Calculated properties

When cubic TaNi2 in Fd-3m, cubic is calculated with r2SCAN+rVV10, the density of states N(E) averaged over approximately E_F ± 0.2 eV is 1.383 states/eV per atom.
We ran r2SCAN+U on orthorhombic Ba2YCr3O7 in Pmmm, orthorhombic and found that its highest lattice vibrational frequency is 722 cm^-1, its highest zone-center longitudinal optical phonon frequency is 673 cm^-1, its mean vibrational frequency is 303 cm^-1, its Debye temperature from the mean phonon frequency is 581 K, its maximum phonon gap is 0 cm^-1 and its ZPVE is 56.3 meV/atom.
When monoclinic Na6Sn2S7 in C2/c, monoclinic is calculated with r²SCAN, the electron effective mass m* is 0.40 m₀.
We ran BEEF-vdW on monoclinic BiMnO3 in C2/c, monoclinic (remark: without LO-TO splitting) and found that its highest-frequency Γ mode without LO–TO splitting is 503 cm^-1. When BiMnO3 (C2/c) is measured, the highest zone-centre phonon is 628 cm⁻¹ (monoclinic distorted perovskite, single crystal, 10 K, infrared reflectivity).
We ran r²SCAN on cubic Hf6Al2N in Fm-3m, cubic and found that its formation energy per atom is -0.59 eV per atom.
When CrAlGe in Fdd2 is calculated with r²SCAN, the ⟨q_Bader⟩(Cr) is 0.23 e, the ⟨q_Bader⟩(Al) is 1.10 e and the ⟨q_Bader⟩(Ge) is -1.32 e.
When a random alloy of PbxSc1−xS (x = 0.5) in Fm-3m, cubic is calculated with r2SCAN+rVV10 (remark: The cell didn't keep the structure that is given, since its atoms moved up to 1.8 Å from their sites and it was strained by 10%, so its values are those of a distorted form), the energy of mixing is 45.6 meV/atom, the regular-solution coefficient of the mixing energy is 0.365 eV per shared site, the ρ is 5.45 g/cm3 and the unit-cell volume increase over the Vegard value is 14.1 %.
When orthorhombic YCrB4 in Pbam, orthorhombic is calculated with HSE06, the calculated bandgap energy is 0.00 eV. Experimentally, it has a band gap of 0.17 eV.
We ran r2SCAN+rVV10 on Si0.72Ca0.17B0.11O0.56N0.81 glass (remark: a learned potential made the glass) and found that its constant-volume specific heat (harmonic approximation, 500 K) is 0.955 kJ/(kg K) and its constant-volume specific heat (harmonic approximation, 600 K) is 1.02 kJ/(kg K).
When I-42d CuInSe2(101) on I-42d AgInS2(101) is calculated with r2SCAN+rVV10 (remark: not checked against measurements), the hole barrier from the film into the substrate is 0.74 eV and the electron barrier from the substrate into the film is -0.04 eV.
When Sc11Ir4Ga9 in Cmmm is calculated with r²SCAN, the N(E_F) is 0.45 per eV per atom.
We ran HSE06 on olivine-type NaLuGeO4 and found that its calculated E_g (direct) is 5.54 eV, its calculated SOC-corrected band gap is 5.51 eV and its calculated lowest direct bandgap including spin-orbit interaction is 5.52 eV.
We ran r2SCAN with spin–orbit coupling on holes in cubic Bi2Sn2O7 (remark: The holes are so heavy that they may hop rather than move in bands, which the calculation assumes) and found that its peak τ-scaled power factor σS²/τ at room temperature is 23 ×10¹⁰ W/(m K² s), its peak τ-scaled power factor σS²/τ at 600 K is 24 ×10¹⁰ W/(m K² s) and its peak τ-scaled power factor σS²/τ at 900 K is 22 ×10¹⁰ W/(m K² s).
When holes in B20 RhGe in P213, cubic is calculated with HSE06 with spin–orbit coupling, the Seebeck coefficient at 900 K and a carrier concentration of 1e+18 cm⁻³ is 32 μV/K, the Seebeck coefficient at 900 K and a carrier concentration of 1e+19 cm⁻³ is 32 μV/K, the Seebeck coefficient at 900 K and a carrier concentration of 1e+20 cm⁻³ is 37 μV/K and the Seebeck coefficient at 900 K and a carrier concentration of 1e+21 cm⁻³ is 65 μV/K.
When a random alloy of ZnxNi1−xO (x = 0.75) in P63mc, hexagonal is calculated with r²SCAN, the average volume per atom is 11.7 Å³ per atom.
We ran r2SCAN+U on orthorhombic MgNiCl4 in Imma, orthorhombic and found that its Ni–Cl nearest-neighbor distance is 2.43 Å and its Mg–Cl nearest-neighbor distance is 2.50 Å.